Calculated properties

Calculations on trigonal ZnVCaF6 (No. 149) (biaxially strained by +3.6% in the (0001) plane, cell otherwise fixed) with DFT (r2SCAN) (remark: without LO-TO splitting) yield an ω_max(Γ) of 407 cm-1. With DFT-PBEsol, we obtain for CdO (Pm-3m) (remark: without LO-TO splitting) an ω_max(Γ) of 132 cm-1. When CdO (rocksalt, Fm-3m) is measured, the highest zone-centre phonon is 262 cm⁻¹ (infrared measurements). Calculations on hexagonal Ta7LaO19 (No. 188) with DFT (r2SCAN) (remark: without LO-TO splitting) yield an ω_max(Γ) of 991 cm-1. With DFT (r2SCAN), we obtain for hexagonal InYO3 (No. 185) (remark: without LO-TO splitting) an ω_max(Γ) of 640 cm-1. As measured, it has a highest zone-centre phonon of 611 cm⁻¹ (powder, 295 K, Raman). Calculations on MgCo2(PO4)2 (P21/c) with r2SCAN+U (remark: without LO-TO splitting) yield an ω_max(Γ) of 1120 cm-1. Calculations on orthorhombic SnLi2O3 (No. 65) (under uniaxial strain of -1.2% in the [100] direction) with DFT-PBEsol (remark: without LO-TO splitting) yield an ω_max(Γ) of 639 cm-1. With DFT-PBEsol, we obtain for rhombohedral LiH (No. 160) (remark: without LO-TO splitting) an ω_max(Γ) of 1117 cm-1. When LiH (Fm-3m) is measured, the highest zone-centre phonon is 592.4 cm⁻¹. With PET-OMat-S (machine-learned potential), we obtain for trigonal Fe6O (No. 162) (remark: without LO-TO splitting) an ω_max(Γ) of 336 cm-1.